Simulation summary

[HSE06 + spin-orbit coupling] Y2Ag2Te3Se (space group No. 8), n-type carriers: Seebeck coefficient S at T = 600 K and doping concentration 1e+18 cm⁻³ = -578 uV/K, Seebeck coefficient S at T = 600 K and doping concentration 1e+19 cm⁻³ = -380 uV/K, Seebeck coefficient S at T = 600 K and doping concentration 1e+20 cm⁻³ = -188 uV/K, Seebeck coefficient S at T = 600 K and doping concentration 1e+21 cm⁻³ = -77 uV/K
[r2SCAN+rVV10] ZnIn2S4 (ZIS) (space group No. 160): density = 4.42 g/cm³, E_hull (compound itself excluded from the hull) = 78 meV/atom, cohesion energy = 3.51 eV atom⁻¹; vs experimental value: ZnIn2S4 ((III)a layered polytype, R3m): density 4.38 g/cm³
[r2SCAN+rVV10] Rb2PbCl4F2 (space group No. 12): electron effective mass m* = 1.10 m_0
[r2SCAN meta-GGA] V12MnGe3 (space group Pmmm): net magnetization = 0.1 Bohr magnetons per atom
[r2SCAN meta-GGA] β-silver(I) molybdate, (311) surface plane: surface formation energy = 0.5 J m-2
[r2SCAN meta-GGA] Ca3Co4Ga4 (space group I-43m) (remark: With all its spins parallel, the crystal lies 57 meV per spin above this order in r2SCAN, which is far more than in the model. So its spins don't follow the model, and none of these values can be relied on): mean local plus induced spin moment per Co atom = 1.13 Bohr magnetons
[r2SCAN+rVV10] Sr2CaSnTe4 (space group P2/m): bulk modulus B = 40 GPa
[r2SCAN meta-GGA] V3N2 (space group No. 167): bulk modulus B = 300 GPa
[a hydrogen-like model (on r2SCAN's band mass)] orthorhombic antiperovskite Ca3SiO (space group No. 62), H_i (remark: a hydrogen-like estimate): position of the defect's donor level below E_CBM = 0.00 eV, depth of the deepest CTL from the closest band edge = 0.00 eV
[r2SCAN+rVV10] Li(O2)4 (space group No. 166): root-mean-square displacement of Li along one axis at 0 K = 0.097 Å, root-mean-square displacement of O along one axis at 0 K = 0.081 Å
[DD-r2SCANH] Mg2HgC3N6 (space group C2/m): calculated minimum direct energy gap = 3.702 eV
[DFT (PBEsol)] ScAgO (space group No. 129): density = 6.105 g/cm³, mean nearest-neighbour distance = 2.286 Å, lattice parameter a = 3.631 Å, c-axis length = 6.964 Å, mean Sc-site bond distance (CN = 4) = 2.059 Å
[r2SCAN meta-GGA] Ti2PtC (space group No. 166): volume = 13 Å³/atom
[r2SCAN meta-GGA] Na6O(SO4)2 (space group No. 225): highest lattice vibrational frequency = 1202 1/cm, maximum longitudinal phonon frequency at the Gamma point = 1191 1/cm, first moment of the normalized phonon density of states = 404 1/cm, Debye temperature from the mean phonon frequency = 776 K, widest gap in the phonon density of states = 355 1/cm, zero-point energy = 75.2 meV/atom
[r2SCAN meta-GGA] RhTi3S6 (space group No. 148): L* value = 67, CIELAB red-green coordinate a* = 7, CIE b* = 3, CIELAB chroma = 8
[r2SCAN+U+rVV10] Li4Mo3O8 (space group No. 5), (11-1) surface plane: surface formation energy = 1.0 J m-2
[HSE06 with spin-orbit coupling] CuAl5O8 (space group No. 216): difference between the direct and fundamental band gaps (HSE06+SOC) = 0.00 eV, HSE06 energy gap without minus with spin-orbit interaction = 0.08 eV
[r2SCAN meta-GGA] Mo5C2 (space group No. 15): interband contribution to ε_2 at 3 eV = 24, interband contribution to ε_2 at 5 eV = 11
[r2SCAN+rVV10 with HSE06 band edges] PtP2S6 (space group No. 5), Cl_S, 4c position, (x, y, z) = (0.24, -0.0, 0.76), growth chemical potentials minimizing the defect's E_form: formation energy ΔE_f with the Fermi level at the center of the bandgap = 1.03 eV
[r2SCAN+rVV10 shifted to the HSE06 gap] RhSeCl (space group No. 156): long-wavelength limit of the optical refractive index n_∞ = 2.93, electronic contribution to the dielectric constant = 8.61, index of refraction n for 589 nm light = 3.37, Δn(λ → ∞) = 0.494, Δn at 589 nm = 0.612, E_onset (direct absorption, α = 1/μm) = 2.50 eV
[r2SCAN meta-GGA] Mn9Co16Si7 (space group No. 225): formation enthalpy = -0.4 eV atom⁻¹
[DFT (PBEsol)] RbNaPtC2 (space group P3m1): largest normal-mode wavenumber at the simulation cell's Brillouin-zone center = 1801 1/cm
[rev-vdW-DF2] Li2Y2IBr7 (space group Cm): volume = 30 Å³/atom
[r2SCAN meta-GGA] Hf2NbFe (space group P4/nmm): formation enthalpy = 0.0 eV atom⁻¹
[r2SCAN meta-GGA] Ag2CuF8 (space group No. 14): largest atomic magnetic moment = 0.92 Bohr magnetons, saturation magnetization = 0.08 T, energetic preference for ferromagnetism over the lowest-lying alternative ordering = 12 meV per magnetic atom
[r2SCAN meta-GGA] HfRh2P2 (space group No. 164): spectral reflectance R(λ) at 450 nm = 48 %, spectral reflectance R(λ) at 550 nm = 44 %, spectral reflectance R(λ) at 633 nm = 46 %, spectral reflectance R(λ) at 650 nm = 47 %
[r2SCAN+rVV10] CsAuS (space group Cmcm): magnitude of C_Q(S) = 20.3 MHz, highest ν_NQR(S) = 10.2 MHz
[r2SCAN meta-GGA] IrSiTe (space group P21/c) (remark: without LO-TO splitting): maximum zone-center phonon frequency (no LO-TO splitting) = 476 1/cm
[r2SCAN+rVV10] Bi2OS2 (space group No. 129): calculated E_g = 1.1 eV; vs experimental value: optical gap 0.99 eV (from a Tauc plot that assumes a direct transition, at an unstated temperature, by diffuse reflectance, on a powder)
[r2SCAN meta-GGA] TmNiGe (space group No. 62): D(E_F) = 0.49 per eV per atom
[r2SCAN meta-GGA] MgTiTeO6 (space group No. 163): magnesium electric field gradient (V_zz) = 0.099 ×10²¹ V/m², asymmetry parameter of the electric field gradient at Mg = 0.00, magnitude of C_Q(Mg) = 0.476 MHz, highest ν_NQR(Mg) = 0.143 MHz, titanium electric field gradient (V_zz) = 2.80 ×10²¹ V/m², asymmetry parameter of the electric field gradient at Ti = 0.00
[HSE06 hybrid DFT] VO2F (space group P1): calculated E_g = 3.1 eV